DFT results

r2SCAN meta-GGA gives Ru2CuAl3 (Cmmm, No. 65) a bulk modulus K of 190 GPa.

r2SCAN meta-GGA gives Zr2TaNb2Mn6Fe2Al2 (I-4, No. 82) a bulk modulus K of 105 GPa.

r²SCAN+rVV10 gives C26H32F2S2 (P-1, No. 2) a bulk modulus K of 12 GPa.

r2SCAN meta-GGA gives YRh5As2 (Immm) a bulk modulus K of 186 GPa.

r2SCAN meta-GGA gives CuGaRhO4 (P4122) a bulk modulus K of 180 GPa.

HSE06 hybrid DFT gives Pd2NiSn (P4/nmm, No. 129) a bulk modulus K of 170 GPa.

r²SCAN+rVV10 predicts that C8H5Mn2NO8 (P-1) has a bulk modulus K of 35 GPa.

r2SCAN meta-GGA predicts that Ti5Zn2Al (P4/mmm) has a bulk modulus K of 114 GPa.

r²SCAN+rVV10 gives Sc3InS6 (R3, No. 146) a bulk modulus K of 89 GPa.

DFT (PBEsol) gives La2CN2O2 (P-3m1) a bulk modulus K of 107 GPa.

r2SCAN meta-GGA gives La4AgGeN (Cmcm) a bulk modulus K of 63 GPa.

r2SCAN meta-GGA predicts that dicalcium nitride (R-3m, No. 166) has a bulk modulus K of 36 GPa. In experiments on it, the bulk modulus is 45 GPa (synchrotron powder XRD in a diamond-anvil cell at room temperature).